First-principles data

1. MgZn3Se4 (I-42m, No. 121), antisite Se on the Zn sublattice, Wyckoff 2b, (x, y, z) = (0, 0, 0.5): r²SCAN with HSE06 band edges zero-phonon transition energy for hole capture by the q = -1 defect 1.85 eV, lattice reorganization energy λ (h⁺ capture, initial q = -1) 0.87 eV, peak photon energy emitted if hole capture by the -1 charge state is radiative 0.98 eV, emission FWHM at room temperature for hole capture in charge state -1 0.51 eV
2. Rb4Sr8Bi4O19F (Fmmm, No. 69): TPSSh (remark: doubtful) largest on-site spin moment 0.000 μ_B
3. I-42d CuAlTe2(110) on F-43m InP(110): r²SCAN+rVV10 with dielectric-dependent hybrid r²SCAN band edges (remark: this method missed its lab check) band offset CBM(CuAlTe2) − CBM(InP) 1.19 eV
4. K6O2Se (P-31m, No. 162): HSE06 mean atomic volume 32 Å3/atom
5. HgCdTe2 (P3m1, No. 156), T = 300 K: r²SCAN+rVV10 κL 0.93 W m-1 K-1, lattice thermal conductivity without isotope scattering 0.94 W m-1 K-1, phonon thermal conductivity for a grain size of 100 nm 0.70 W m-1 K-1, lattice contribution to the thermal diffusivity 0.80 mm²/s, ρc_v 1.17 MJ/(m³ K), heat-capacity-weighted anharmonic phonon linewidth as a percentage of frequency 6.0
6. MgPt3Zn2 (P4/mmm, No. 123): r²SCAN reflectivity for light of wavelength 450 nm 53 %, reflectivity for light of wavelength 550 nm 58 %, reflectivity for light of wavelength 633 nm 61 %, reflectivity for light of wavelength 650 nm 61 %
7. Ag3OsCl2F6 (C2/m, No. 12): r²SCAN occupation n_4d per Ag atom 9.9, VBM-referenced center of mass of the occupied Ag 4d partial DOS -1.79 eV, occupation n_5d per Os atom 5.0, VBM-referenced center of mass of the occupied Os 5d partial DOS -5.22 eV, occupation n_3p per Cl atom 5.5, VBM-referenced center of mass of the occupied Cl 3p partial DOS -2.93 eV
8. La2CoMnO6 (C2/m, No. 12): r²SCAN+U mean atomic volume 12 Å3/atom
9. ZrRhZn (P-62m): r²SCAN ⟨q_Bader⟩(Zr) 1.60 e, ⟨q_Bader⟩(Rh) -1.46 e, ⟨q_Bader⟩(Zn) -0.15 e
10. In2Al2NSb3 (Pmm2, No. 25): HSE06 (remark: doubtful: it includes the strain energy of another functional's geometry) ΔHf 0.0 eV/atom
11. HfZr4Ru5 (P4/mmm, No. 123): r²SCAN elastic stiffness constant C11 371 GPa, elastic stiffness constant C12 109 GPa, elastic stiffness constant C13 108 GPa, elastic stiffness constant C33 370 GPa, elastic stiffness constant C44 72.6 GPa, elastic stiffness constant C66 72.8 GPa
12. open-framework Si (Si24) (Cmcm, No. 63), under +2.25% shear between [010] and [100]: HSE06 theoretical minimum direct energy gap 1.112 eV, strain-induced change in total energy 1.855 meV/atom, shear stress τ 1.222 GPa [observed: unstrained Si (Cmcm): smallest direct gap = 1.51 eV (single crystal, optical absorption)]
13. LiV4OF11 (P1, No. 1): r²SCAN with spin–orbit coupling μ₀M_spin 0.46 T
14. Cs2IrO2Cl4 (I4/mmm, No. 139): r²SCAN+rVV10 net magnetic moment μ 0.1 Bohr magnetons per atom
15. Ba3Li2Zn (P4/mmm, No. 123): PET-OMAD-S (machine-learned potential) Hill-averaged shear modulus GH 9.30 GPa, VRH Young's modulus 22.48 GPa, C11 23.29 GPa, C12 7.69 GPa, C13 7.29 GPa, C33 24.69 GPa
16. MgSiN2 (Cm, No. 8): LDA theoretical electronic band gap 2.4 eV [observed: MgSiN2 (wurtzite-type superstructure, orthorhombic, Pna21): band gap = 5.6 eV (powder, X-ray absorption and emission spectroscopy)]
17. CoSn (P6/mmm, No. 191), (10-11)-oriented surface, outermost layer half a plane of Co, subsurface Sn: r²SCAN surface energy σ 1.3 J/m^2
18. ZnAl2O4 spinel (Fd-3m), Au substituting for Al, 1 in 16: mTASK (remark: doubtful) theoretical largest Eg near the Fermi energy 2.492 eV
19. Lu2MoWN6 (R3, No. 146): PBEsol (remark: doubtful) reciprocal of the direction-averaged inverse hole effective mass 0.907 m0
20. ScPd8Ag2 (C2/m, No. 12): r²SCAN ΔHf -0.4 eV/atom
21. ilmenite TiSnO3, O vacancy, in the growth limit that most favours this defect: r²SCAN+rVV10 with HSE06 band edges (remark: further charges may be stable) formation energy in the +2 charge state with the Fermi level at the valence band maximum 0.81 eV, formation energy in the +1 charge state with the Fermi level at the valence band maximum 1.35 eV, formation energy in the 0 charge state with the Fermi level at the valence band maximum 2.31 eV
22. Ta0.25Nb1.75O5 (C2/c), random alloy: r²SCAN enthalpy of mixing 0.5 meV/atom, Ω (regular solution model) 0.015 eV per shared site, crystallographic density Dx 5.66 g cm⁻³, volume expansion relative to Vegard's rule 0.0 %
23. Li2(BF4)F (I41/amd, No. 141): r²SCAN single-axis rms displacement u_rms (Li, 0 K) 0.090 Å, single-axis rms displacement u_rms (B, 0 K) 0.056 Å, single-axis rms displacement u_rms (F, 0 K) 0.070 Å
24. Sb3Al on an amorphous HfO2 substrate: r²SCAN with HSE06 band edges (remark: a learned potential made the glass; doubtful) Schottky barrier Φp 4.12 eV
25. Tl2CdGeTe4 (I-42m, No. 121): r²SCAN with spin–orbit coupling (remark: The undoped crystal's own electrons and holes change the coefficient by 10 μV/K or more up to 10¹⁹ per cm³ at 600 K and up to 10¹⁹ at 900 K, and the second set's often at heavier doping and lower temperature too. Those values, of which some even have their sign reversed, hang on the gap, and on giving electrons and holes the same relaxation time. r2SCAN usually makes a gap too narrow. HSE06 gives these bands a gap of 0.59 eV) Seebeck coefficient α at room temperature without doping -255 uV/K, Seebeck coefficient α at 600 K without doping -146 uV/K, Seebeck coefficient α at 900 K without doping -119 uV/K
26. Ru(TeO3)2 (P21/c): r²SCAN maximum local spin magnetic moment μ_spin within a sphere 1.13 μ_B, E(best non-AM order) − E(best AM order) -2.7 meV per magnetic atom
27. CdSiCl6 (R-3, No. 148): PBEsol mean atomic volume 22 Å3/atom
28. Ge0.9375Si0.0625/Sn0.125Ge0.875 interface, pseudomorphic on Ge(001): HSE06 with spin–orbit coupling band offset CBM(Ge0.875Sn0.125) − CBM(Si0.0625Ge0.9375) -0.0833 eV, band offset VBM(Si0.0625Ge0.9375) − VBM(Ge0.875Sn0.125) -0.294 eV, theoretical bandgap of Ge0.9375Si0.0625 0.760 eV
29. Sc2Al3Ge2 (C2/m): r²SCAN elastic stiffness constant C44 79.5 GPa, elastic stiffness constant C55 62.9 GPa, elastic stiffness constant C66 63.9 GPa, elastic stiffness constant C15 0.9 GPa, elastic stiffness constant C25 6.9 GPa, elastic stiffness constant C35 6.5 GPa
30. AgZnF4 (P21/c, No. 14): r²SCAN mean atomic volume 13 Å3/atom
31. CoB (Cmcm, No. 63): r²SCAN net magnetic moment μ 0.0 Bohr magnetons per atom
32. YRh2Pt3 (Cmmm, No. 65): r²SCAN smallest rhodium–rhodium separation d_min 2.60 Å, shortest Rh–Pt bond length 2.64 Å, shortest Y–Pt bond length 3.03 Å